Simulation summary

- AsGe9 (space group P3m1): GGA-PBEsol net magnetization 0.00 Bohr magnetons per atom
- K2PtBr4 (potassium bromoplatinite) (space group P4/mmm), +2% biaxial strain in the (001) plane: GGA-PBEsol (remark: doubtful) hole eff. mass (directional harmonic avg.) 3.542 m_e
- C2Cl6 (space group R-3): optB86b-vdW mass density 2.24 g/cm3, formation energy with respect to competing phases -5 meV atom⁻¹
- α-alane (aluminum trihydride), +2% biaxial strain in the (10-10) plane, other dimensions held: GGA-PBEsol strain energy per atom 1.310 meV atom⁻¹, average in-plane stress (tensile positive) 2.413 GPa
- Pt-terminated Pt/Rh bilayer on Ru(0001) at an imposed strain ε = −1.2%: RPBE centre of gravity of the d band -2.50 eV, minimum exchange energy with the second layer 0.58 eV, offset of OH above the linear scaling relation 0.25 eV
- alpha-cristobalite silicon(IV) oxide (space group P43212): PBE+D3(BJ) (remark: doubtful: it includes the strain energy of another functional's geometry) formation enthalpy -2.82 eV/atom; vs lab value: formation enthalpy -909.5 kJ/mol (α-cristobalite, 298 K)
- TiW3 (space group P4/mmm): r²SCAN mass density 15.71 g/cm3, atomization energy per atom 7.17 eV/atom, density of states at the Fermi level 0.67 per eV per atom
- BrIP2Zn4 (space group P3m1), 2 + 2 superlattice: PBE+D3(BJ) formation enthalpy -0.38 eV/atom
- HfNd3Sb5 (space group P63/mcm): r2SCAN+rVV10 mass density 8.28 g/cm3, formation energy with respect to competing phases 20 meV atom⁻¹, density of states at the Fermi level 0.37 per eV per atom
- AlBiO4Sr (space group Cm): an optimally tuned hybrid (PBE-based) optimally tuned αSR 25.3 %, spread of the Wannier function used for tuning 1.26 Å²
- B2HO2 (space group I-42d): GGA-PBE net magnetization 0.00 Bohr magnetons per atom
- Ti (space group Fm-3m): GFN1-xTB (tight binding) mean atomic volume 18.4 Å³ per atom; vs lab value: Ti (P63/mmc): volume 17.66 Å³/atom (diffraction)
- N2NbSY (space group P-6m2): GGA-PBEsol unit-cell parameter a 3.641 Å, lattice parameter c 12.65 Å, mass density 5.530 g/cm3, average distance from each atom to its closest neighbor 2.185 Å, average distance between S and its 6 nearest neighbours 2.801 Å
- AuLaSb2 (space group P4/nmm): r2SCAN+rVV10 mass density 9.21 g/cm3, formation energy with respect to competing phases 32 meV atom⁻¹, atomization energy per atom 4.25 eV/atom, density of states at the Fermi level 0.24 per eV per atom
- Si: the Si(001) surface with 2 Cl and 2 H added, structure 9b0ac3: PBEsol energy referenced to the starting point 0.05 eV
- Na2Te (disodium telluride) (space group Fm-3m): GLLB-SC me* 0.28 m_e
- Cd2HgS2Se (space group Cm): LDA lowest zone-center optical phonon frequency (negative if imaginary) 32.38 cm-1
- A15 Nb3Ga (space group Pm-3n): GGA-PBEsol formation enthalpy -0.22 eV/atom
- TiTaCu2 (space group Pmmm): PET-OMat-S (machine-learned potential) formation enthalpy 0.04 eV/atom
- NdTe (neodymium monotelluride) (space group Fm-3m): r2SCAN+rVV10 mass density 7.09 g/cm3, formation energy with respect to competing phases -66 meV atom⁻¹, density of states at the Fermi level 0.56 per eV per atom; vs lab value: density 7.4 g/cm³ (cubic, theoretical density)
- AlBeIr2 (space group Fm-3m): r²SCAN formation enthalpy -0.83 eV/atom
- F3TlV (space group P63mc): r2SCAN+U mass density 6.06 g/cm3, formation energy with respect to competing phases 86 meV atom⁻¹
- NaCl-type barium monosulfide, +1.5% biaxial strain in the (111) plane: GW (G0W0@PBE) calculated band gap 3.49 eV; vs lab value: unstrained BaS (NaCl type, Fm-3m): band gap 3.81 eV (single crystal, 2 K, indirect, X conduction band to Gamma valence band)
- Ba4OSe3 (space group Pm-3m): GGA-PBEsol hole eff. mass (directional harmonic avg.) 1.168 m_e, polycrystalline shear modulus in the Voigt-Reuss-Hill approximation 25.01 GPa, Young's modulus (Voigt–Reuss–Hill average) 63.03 GPa, frequency of the highest optical mode at Γ in the computed cell 144.5 cm-1, Poisson's ratio (Hill) 0.260, longitudinal wave velocity of the polycrystalline aggregate 3.879 km s⁻¹